{"compound": "beta1-Cu3Al", "method": "EAM (force field)", "lowest optical phonon at the zone centre (negative if imaginary) [cm⁻¹]": 224.1}
{"compound": "SrLu2O4", "space_group": "Pnma", "method": "r²SCANh", "calculated least direct gap [eV]": 5.03, "density [g/cm³]": 8.58, "energy above competing phases [meV/atom]": -26}
{"compound": "8H-silicon carbide", "space_group": "P63mc", "system": "initial space group P63mc, form 1", "method": "PET-OMat-S (machine-learned potential)", "lattice thermal conductivity across the c axis at 300 K [W/(m K)]": 352.8, "measured": "SiC (6H, P63mc): thermal conductivity 490 W/(m K) (single crystal, in the basal plane, 300 K, high purity)"}
{"compound": "rock-salt sodium fluoride", "space_group": "Fm-3m", "system": "+1% strain applied along the [111] axis", "method": "PBE", "volume [Å³ per atom]": 13.0, "measured": "unstrained NaF (Fm-3m): volume 12.44 Å³/atom (303 K, diffraction)"}